{"formula": "Zn₃Ag₉Ca₂", "sg": "C222, No. 21", "xc": "r2SCAN", "real part of the relative permittivity at 633 nm": -19, "imaginary part of the dielectric function at 633 nm": 9.5}
{"formula": "HgIF", "sg": "P2₁/m, No. 11", "xc": "r2SCAN+rVV10", "ΔE_hull [meV per atom]": 16, "cohesive energy Ec [eV atom⁻¹]": 2.01, "crystallographic density Dx [g/cm³]": 7.51, "formation energy with SOC [eV atom⁻¹]": -0.968}
{"formula": "KCuRhF6", "sg": "Imma", "xc": "r2SCAN+U", "mean atoms-in-molecules (AIM) basin volume for K [Å³]": 22.4, "mean atoms-in-molecules (AIM) basin volume for Cu [Å³]": 8.7, "mean atoms-in-molecules (AIM) basin volume for Rh [Å³]": 12.1, "mean atoms-in-molecules (AIM) basin volume for F [Å³]": 14.3}
{"formula": "Bi₂In₈Au", "sg": "C2/m, No. 12", "xc": "r2SCAN", "average volume per atom [Å³ per atom]": 28.7}
{"formula": "Ag₂LiSb", "sg": "Pmmn, No. 59", "xc": "r2SCAN", "B0 [GPa]": 61}
{"formula": "magnesium metaniobate", "sg": "C2/m, No. 12", "case": "in the MgV₂O₆ lattice", "xc": "PBEsol", "lowest zone-centre optic mode frequency (negative when imaginary) [cm⁻¹]": 107.5}
{"formula": "AlIn₅La", "sg": "P4/mmm, No. 123", "xc": "r2SCAN", "zz component of the La electric-field-gradient tensor in its principal axis system [×10²¹ V/m²]": -0.55, "La quadrupolar asymmetry parameter ηQ": 0.00, "La quadrupolar coupling constant CQ (absolute value) [MHz]": 2.76, "max. NQR freq. (La) [MHz]": 0.591, "zz component of the Al electric-field-gradient tensor in its principal axis system [×10²¹ V/m²]": -0.22, "Al quadrupolar asymmetry parameter ηQ": 0.00}
{"formula": "FeB-type NiY", "sg": "Pnma, No. 62", "xc": "rev-vdW-DF2", "formation energy from the elements [eV atom⁻¹]": -0.48}
{"formula": "yttrium dodecaboride (100)/La₂TiO₅(100), lattice match 3", "xc": "r2SCAN+rVV10 with HSE06 band edges", "remark": "this method failed a lab check: a barrier's change between two metals on one substrate", "n-type barrier height [eV]": 1.19, "p-type barrier height [eV]": 3.90}
{"formula": "antimony trisulfate", "sg": "P2₁/c, No. 14", "case": "F substitutional on O (F(O)), Wyckoff 4e, fractional coordinates (0.09, 0.55, 0.24), defect formation energy minimized over allowed chemical potentials", "xc": "r2SCAN with HSE06 band edges", "midgap formation energy [eV]": 0.72}
{"formula": "ZnGdRbSe₃", "sg": "Cmcm, No. 63", "xc": "HSE06", "calculated band-gap energy [eV]": 3.03}
{"formula": "Ga₃InAs₂Sb₂", "sg": "Pm, No. 6", "xc": "HSE06", "orientationally averaged effective hole mass (harmonic average) [m0]": 0.092}
{"formula": "Cd5S4Te", "sg": "P3m1", "case": "on the lattice of Hg5S4Te", "xc": "GW (G₀W₀@r2SCAN)", "calculated band-gap energy [eV]": 0.58, "measured": "CdS0.8Te0.2 (alloy, wurtzite, P63mc): optical gap 2.0 eV (film, direct allowed transition, optical transmission)"}
{"formula": "Ni₄TiHf₂Sb₄", "sg": "I4̄2m, No. 121", "xc": "r2SCAN+SOC", "remark": "The undoped crystal's own electrons and holes change the coefficient by 10 μV/K or more up to 10¹⁸ per cm³ at 600 K and up to 10¹⁹ at 900 K, and the second set's often at heavier doping and lower temperature too. Those values hang on the gap, and on giving electrons and holes the same relaxation time. HSE06 gives these bands a gap of 0.73 eV", "intrinsic charge-carrier density (ni, 300 K) [cm^-3]": 2e+14, "intrinsic charge-carrier density (ni, 600 K) [cm^-3]": 3.5e+17, "intrinsic charge-carrier density (ni, 900 K) [cm^-3]": 6.4e+18}
{"formula": "dihafnium silicide", "sg": "P6̄2m, No. 189", "xc": "r2SCAN", "average volume per atom [Å³ per atom]": 18.9}
{"formula": "Mn2CoAl", "sg": "P4mm", "xc": "HSE06", "remark": "doubtful: it relaxed to a cell whose proportions differ from the given one's by over 8%", "total magnetic moment per atom [Bohr magnetons per atom]": 2.49, "measured": "Mn2CoAl (F-43m): saturation moment per atom 0.5 μB (polycrystal, 5 K, SQUID magnetometry)"}